{"compound": "trigonal uranous-uranic oxide (U₃O₈)", "space_group": "P3̄1m, trigonal", "method": "r²SCAN", "largest on-site spin moment [μ_B]": 0.965, "ΔE relative to Cmmm [meV per atom]": 259.5}
{"compound": "ErSb2O4Cl", "space_group": "P4/mmm", "method": "r²SCAN", "largest on-site spin moment [μ_B]": 2.924}
{"compound": "tetragonal Fr₂RhF₅", "space_group": "P4/mmm, tetragonal", "method": "HSE", "largest on-site spin moment [μ_B]": 0.001}
{"compound": "rhombohedral YCr₂AlO₆", "space_group": "R3, rhombohedral", "method": "WC", "largest on-site spin moment [μ_B]": 2.727}
{"compound": "trigonal PbRuTeO₆", "space_group": "P312, trigonal", "method": "HLE16", "largest on-site spin moment [μ_B]": 1.616}
{"compound": "SrAcFeO4", "space_group": "I4mm", "method": "HSE12s", "largest on-site spin moment [μ_B]": 4.227}
{"compound": "V2Mo2O7", "space_group": "C2/m", "method": "HSE", "largest on-site spin moment [μ_B]": 1.866}
{"compound": "double perovskite La₂CoPtO₆", "method": "PBEsol+SOC", "largest on-site spin moment [μ_B]": 2.380, "maximum absolute local orbital moment [μ_B]": 0.079, "lab value": "ordered moment 2.8 μB (monoclinic double perovskite, for Co, 12 K, neutron powder diffraction)"}
{"compound": "TaMnIr6", "space_group": "P4/mmm", "system": "spins 120° spiral", "method": "GGA-PBEsol", "largest on-site spin moment [μ_B]": 2.869}
{"compound": "tetragonal LiFeCl₄", "space_group": "I4̄, tetragonal", "method": "HSE", "remark": "doubtful: it relaxed to a cell whose proportions differ from the given one's by over 8%", "largest on-site spin moment [μ_B]": 4.044}